Calculated properties

DFT (r2SCAN) gives Ti5Ga2Si in I4/mcm, no. 140 a cell volume per atom of 16.2 Å^3/atom. DFT (LDA) predicts that SbCl5 in P21/c has a cell volume per atom of 24.8 Å^3/atom. As measured, SbCl5 (P21/c) has a volume of 27.27 Å³/atom (diffraction). DFT (r2SCAN) gives KTiTe2 in R3m, no. 160 a cell volume per atom of 30.4 Å^3/atom. WC gives RhPtCu2Te8 in C2/m a cell volume per atom of 24.2 Å^3/atom. r2SCAN+U predicts that Fe6O7F5 in Pm, no. 6 has a cell volume per atom of 10.9 Å^3/atom. r2SCAN+SOC gives Sn3Si2C3 in Fmm2, no. 42 a cell volume per atom of 17.6 Å^3/atom. r2SCAN+rVV10 predicts that TbOs4B4 in P42/n, no. 86 has a cell volume per atom of 12.5 Å^3/atom. DFT (r2SCAN) predicts that β-BaCu4S3 has a cell volume per atom of 18.0 Å^3/atom. In the lab, it shows a volume of 18.24 Å³/atom (diffraction). hybrid DFT (HSE06) predicts that Zr3C2 in P-3m1, no. 164 has a cell volume per atom of 15.6 Å^3/atom. r2SCAN+rVV10 predicts that SiTe in Pnma, no. 62 has a cell volume per atom of 26.8 Å^3/atom. r2SCAN+rVV10 predicts that LiCdIn2Br5 in Cmc21, no. 36 has a cell volume per atom of 29.2 Å^3/atom. DFT (r2SCAN) predicts that Heusler Co2MnGa in Fm-3m, no. 225 has a cell volume per atom of 11.5 Å^3/atom. r2SCAN+rVV10 predicts that Sc2OCl3 in C2/m, no. 12 has a cell volume per atom of 19.4 Å^3/atom. DFT (r2SCAN) gives Mg2TaN3 in Cmc21 a cell volume per atom of 13.2 Å^3/atom. r2SCAN+rVV10 predicts that C12H8N2O4S3 in P-1 has a cell volume per atom of 11.1 Å^3/atom. DFT (r2SCAN) gives Pt4Cu2ZnAl in Cmmm, no. 65 a cell volume per atom of 13.8 Å^3/atom.